C3H10Mn2N2Se2 (Cmc2_1, no. 36) was studied in r2SCAN+rVV10 and HSE06, where its highest polar longitudinal optical phonon frequency equals 3378 1/cm.
K3BS3 (P2_1/c, no. 14) was studied in r2SCAN+rVV10, where its atomic volume equals 25.3 Å^3/atom. In experiments on it, the volume is 25.76 Å³/atom (diffraction).
Na3NiO3 (P-1) was studied in r2SCAN+U, where its CBM effective mass equals 48.00 m_e.
Sc3AsS2 (C2/m, no. 12) was studied in HSE, where its Debye temperature Θ_D from the average sound velocity equals 486.8 K.
TiAl2 (Cmmm) was studied in isotropic Eliashberg theory in r2SCAN, where its isotropic Eliashberg T_c (r2SCAN) equals 0.0 K.
C12H9ClN2O (P-1, no. 2) was studied in r2SCAN+SOC, where its spin splitting of the valence band equals 0.00 meV, its spin-splitting coefficient α_VB equals 0.00 eV Å, its conduction-band spin splitting Δ_c equals 0.00 meV and its spin-splitting parameter α of the conduction band equals 0.00 eV Å.
Bromine on the selenium site (Br_Se) in SrTeSe2 (Pm, no. 6) (2c site at fractional coordinates (0.51, 0.25, 0.14), growth optimized for forming this defect) was studied in r2SCAN+rVV10 with HSE06 band edges, where its defect formation energy ΔH_D,q (q = +1, E_F = E_V) equals 0.17 eV and its defect formation energy ΔH_D,q (q = 0, E_F = E_V) equals 1.10 eV.
a ZnZr2N(0 1 0) slab (Cmcm, no. 63) (terminated by Zn over Zr) was studied in r²SCAN, where its Δz of surface Zn (positive away from the slab center) equals -0.06 Å.
C26H24Cl2CoN8O10S2 (P-1, no. 2) was studied in r2SCAN+rVV10, where its magnetic moment equals 0.04 μ_B/atom.
Within r²SCAN, PtCo (Cmcm, no. 63) is found to have an interband imaginary permittivity ε″ at 3 eV of 15 and an interband imaginary permittivity ε″ at 5 eV of 5.6.
Zn3Pd2Ca (Cmcm, no. 63) was studied in r²SCAN, where its nearest-neighbour Pd–Zn distance equals 2.52 Å, its d_NN(Zn–Zn) equals 2.53 Å and its nearest-neighbour Ca–Zn distance equals 3.15 Å.
PtMoZr2 (Fm-3m, no. 225) was studied in r2SCAN+rVV10+SOC, where its density of states within about 0.2 eV of the Fermi energy equals 0.375 states/eV per atom and its mean magnitude of the group velocity on the Fermi surface equals 4.187 10⁵ m/s.
Within GGA-PBEsol, Mg2OS (Pmmn, no. 59) (remark: without LO-TO splitting) is found to have a top zone-centre optical mode of 601 1/cm.
Within HSE, Zn3Be2SSe4 (R3m, no. 160) is found to have a computed lowest direct bandgap of 3.070 eV.
Within r2SCAN+U and PBEsol+U, FeCoLa2Sr2O8 (Pm, no. 6) (remark: has imaginary modes) is found to have an ion-clamped dielectric constant of 9.32, a refractive index of 3.05, a birefringence of 0.972, a reflectance in the transparent region below the gap of 0.257, an optical polarizability of 32.8 Å³ per formula unit and a highest polar longitudinal optical phonon frequency of 686 1/cm.
Within HSE, VSrH2O (I4/mcm, no. 140) is found to have a computed minimum direct band gap of 3.14 eV.
Electrons in chalcopyrite CuBSe2 (I-42d) was studied in r2SCAN+SOC, where its 300 K Seebeck coefficient when doped to 1e+18 carriers per cubic centimeter equals -394 uV/K, its 300 K Seebeck coefficient when doped to 1e+19 carriers per cubic centimeter equals -206 uV/K, its 300 K Seebeck coefficient when doped to 1e+20 carriers per cubic centimeter equals -92 uV/K and its 300 K Seebeck coefficient when doped to 1e+21 carriers per cubic centimeter equals -42 uV/K.
cubic Fe4N(111)/TiSi2(001) (Fddd) was studied in r2SCAN+rVV10, where its work of separation equals 4.33 J/m², its d_min (film–substrate) equals 2.36 Å and its CPD equals 0.999 eV.
Rb3B12H12At (R-3m, no. 166) was studied in r²SCAN, where its CBM effective mass equals 0.41 m_e.
Within r²SCAN, ZrHfN2O (I4mm, no. 107) is found to have a computed band gap of 2.19 eV.
Within r²SCAN, Ba6PtCuAu2 (R3) is found to have a single-crystal elastic constant C15 of -0.5 GPa.
wilhelmkleinite (ZnFe2As2O10H2) was studied in r2SCAN+U, where its K_0 equals 100 GPa.
Within r2SCAN+rVV10 with HSE06 band edges, Fm-3m YN(100) on I4/mmm Ba2HfS4(001) is found to have a valence band offset E_v(YN) − E_v(Ba2HfS4) of 1.02 eV and a conduction band offset E_c(YN) − E_c(Ba2HfS4) of 0.46 eV.
a-C95B5 (3.021 g/cc) was studied in r2SCAN+rVV10 (remark: a learned potential made the glass; this method failed its lab check; its conductivities tend to be low), where its thermal conductivity (Allen-Feldman, 600 K) equals 3.50 W/m-K.